First-principles data

Crystal  Space group  Case  Method  Remark  Result  experimental value
LiCuPaS3  P2_1/m  -  DFT (r2SCAN)  -  ⟨q_Bader⟩(Li) 0.90 e; ⟨q_Bader⟩(Cu) 0.43 e; ⟨q_Bader⟩(Pa) 2.15 e; ⟨q_Bader⟩(S) -1.16 e  -
Cs2PtH6  Fm-3m  -  r²SCAN shifted to the HSE06 gap  -  long-wavelength refractive index 1.72; ε_∞ 2.95; real part of the complex refractive index at 589 nm 1.76; V-number 27; direct-transition absorption onset at α = 1 × 10⁴ cm⁻¹ 4.90 eV; theoretical onset energy in excess of the band gap E_g 0.00 eV  -
Tl2Pb3CeSe6  C2/m  -  r²SCAN+rVV10  -  V/N 29.6 Å^3/atom  -
BaMgF2  R-3m  -  DFT (LDA)  -  V/N 22.1 Å^3/atom  -
Sr2CuO2Br  R-3m  O-on-Br antisite defect (O_{Br})  r²SCAN with HSE06 band edges  further charges may be stable  number of singly occupied orbitals in the 0 charge state 1; number of singly occupied orbitals in the -1 charge state 0.00  -
Sr7CaPd2O12  R32  at a temperature of 600 K  DFT (r2SCAN)  -  cubic-to-harmonic force ratio in percent at classical thermal displacements 21; percent of heat-carrying phonon scattering due to four-phonon processes 9; percentage contribution of tunneling to thermal conductivity 24  -
Ca6PtBi2  P-62m  -  r²SCAN+rVV10  -  first-neighbor distance r(Ca–Pt) 3.02 angstrom; first-neighbor distance r(Ca–Bi) 3.23 angstrom  -
C12H26Cl2N2O2  P-1  -  r²SCAN+rVV10  -  V/N 8.1 Å^3/atom  volume = 8.47 Å³/atom (173 K, diffraction)
BaY2O4  Cmcm  at a temperature of 600 K  DFT (r2SCAN)  -  lattice thermal conductivity κ_L 3.5 W/(m K); lattice thermal conductivity κ_l in the absence of isotopic disorder 3.5 W/(m K); polycrystalline lattice thermal conductivity (100 nm grain size) 2.8 W/(m K); thermal diffusivity of the lattice 1.4 mm²/s; C_V/V 2.51 MJ/(m³ K); heat-capacity-weighted relative anharmonic linewidth (% of phonon frequency) 4.9  -
Au2InSb  Pm  -  DFT (r2SCAN)  -  density of states at the Fermi level 0.39 per eV per atom  -
green phase BaYb2CuO5  -  -  RPBE  -  lattice parameter along the a axis 12.273 angstrom; unit-cell edge length b 5.692 angstrom; c 7.387 angstrom  a = 12.065, b = 5.615, c = 7.057 Å (diffraction, on the paper's own axes)
rocksalt SnTe  -  p-type conduction  r²SCAN+SOC  The undoped crystal's own electrons and holes change the coefficient by 10 μV/K or more up to 10¹⁸ per cm³ at 300 K, up to 10¹⁹ at 600 K and up to 10²⁰ at 900 K, and the second set's often at heavier doping and lower temperature too. Those values hang on the gap, and on giving electrons and holes the same relaxation time. r2SCAN usually makes a gap too narrow. HSE06 gives these bands a gap of 0.06 eV  maximum PF/τ at 300 K with a Seebeck coefficient of at least 100 μV/K in magnitude 6.5 ×10¹⁰ W/(m K² s)  -
MgIn5  P-6m2  -  DFT (r2SCAN)  -  V_zz(Mg) -0.03 ×10²¹ V/m²  -
NaCl-type TmP  -  -  DFT (r2SCAN)  -  real part of the relative permittivity at 633 nm 7.8; imaginary part of the dielectric constant at a wavelength of 633 nm 11  -
La4AsP2Te  P2/m  -  r²SCAN+rVV10  -  stiffness coefficient c44 59.2 GPa; stiffness coefficient c55 59.1 GPa; stiffness coefficient c66 43.5 GPa; stiffness coefficient c15 -20.8 GPa; stiffness coefficient c25 21.3 GPa; stiffness coefficient c35 0.5 GPa  -
Ba3SrFe2S9  P3m1  -  DFT-PBEsol  not the ground state  ΔH_f -1.12 eV atom⁻¹  -